When Cu1 La2 Pm1 S5 (Cmc21) is calculated with HSE06 (remark: 4f levels left out), the computed band gap E_g is 0.5 eV.
We ran r²SCAN+rVV10 on Sr3Sn2O7 (100) (Cmcm)/ScF3 (100) (Pm-3m) and found that its work of separation is 1.76 J m⁻², its minimum interfacial distance is 2.08 angstrom and its interface dipole (ID) is -3.96 eV.
We ran r²SCAN on As1 Bi1 O5 Pb1 (C2/m) and found that its d_NN(As–O) is 1.68 angstrom, its d_NN(Bi–O) is 2.17 angstrom and its d_NN(Pb–O) is 2.47 angstrom.
When Pd2 Si4 Ti1 Zr1 (P4mm) is calculated with PET-OMAD-S (machine-learned potential), the lowest Γ-point phonon frequency excluding acoustic modes (imaginary reported as negative) is 100.0 cm⁻¹.
When B1 N2 Na3 (P21/c) is calculated with r²SCAN, the elastic constant C46 is 4.9 GPa.
We ran r²SCAN on Nb1 Si1 Y1 (P4/nmm) and found that its ε_2^inter(0.5 eV) is 23, its ε_2^inter(0.75 eV) is 19, its ε_2^inter(1 eV) is 16, its ε_2^inter(1.25 eV) is 18, its ε_2^inter(1.5 eV) is 20 and its ε_2^inter(2 eV) is 19.
When the (11-20) face of lutetium(III) telluride (Lu2Te3) (R-3) (t_film = 11.0 Å) is calculated with optB88-vdW, the surface electron affinity is 4.6 eV.
When Cu2InScO4 (C2/m) is calculated with r²SCAN-L (remark: doubtful: it includes the strain energy of another functional's geometry), the formation enthalpy is -1.9 eV atom⁻¹.
We ran r²SCAN on glaserite tripotassium sodium disulfate and found that its cell volume per atom is 14 Å^3/atom. In experiments on it, the volume is 14.59 Å³/atom (diffraction).
When a H interstitial defect (H_{i}) in a-La18.18Si18.18O63.64 is calculated with HSE06 (remark: this method missed its lab check; a learned potential made the glass; only 3 of 6 sites gave a value), the standard deviation over sites of the vertical charge transition level above the VBM, charge 0 to +1 is 0.91 eV.
We ran r²SCAN-L on Te4 Ti3 Zr3 (Amm2) (+2% axial strain along [100] at fixed cross-section) (remark: doubtful) and found that its DOS within ~0.2 eV of E_F is 0.526 states/eV per atom.
We ran SevenNet-0 (machine-learned potential) on Ga2 S6 Sr3 (I4/mmm) and found that its lowest Γ-point phonon frequency excluding acoustic modes (imaginary reported as negative) is 41.67 cm⁻¹.
We ran r²SCAN on Sb1 Zr2 (I4/mmm) and found that its electron-phonon coupling strength is 0.42, its Σλ_ν/λ for the three lowest phonon branches (ν = 1–3) is 36 %, its superconducting critical temperature T_c is 0.30 K, its anisotropic superconducting transition temperature is 0.61 K, its McMillan T_c is 0.38 K and its T_c^AD is 0.38 K.
We ran r²SCAN shifted to the HSE06 gap on CsNF6 (R-3m) and found that its static index of refraction (electronic only) is 1.52, its high-frequency dielectric constant is 2.32, its refractive index n (λ = 589 nm) is 1.54, its optical anisotropy Δn in the long-wavelength limit is 0.007, its optical birefringence at 589 nm is 0.009 and its Abbe number is 52.
When Bi1 O4 Sc1 (Cmmm) (biaxial ε_∥ = +1%, (010) plane) is calculated with HSE06, the photon energy at which the absorption coefficient reaches 10 μm⁻¹ is 3.454 eV, the spectral reflectance at 589 nm is 14.70 % and the refractive index n (λ = 589 nm) is 2.244.
We ran PBEsol on LiYOSe (R3m) (remark: doubtful: the cell is unstable against strain in DFT) and found that its elastic stiffness c11 is 132.5 GPa, its elastic stiffness c12 is 62.21 GPa, its elastic stiffness c13 is 24.49 GPa, its elastic stiffness c33 is 43.32 GPa and its elastic stiffness c44 is 7.79 GPa.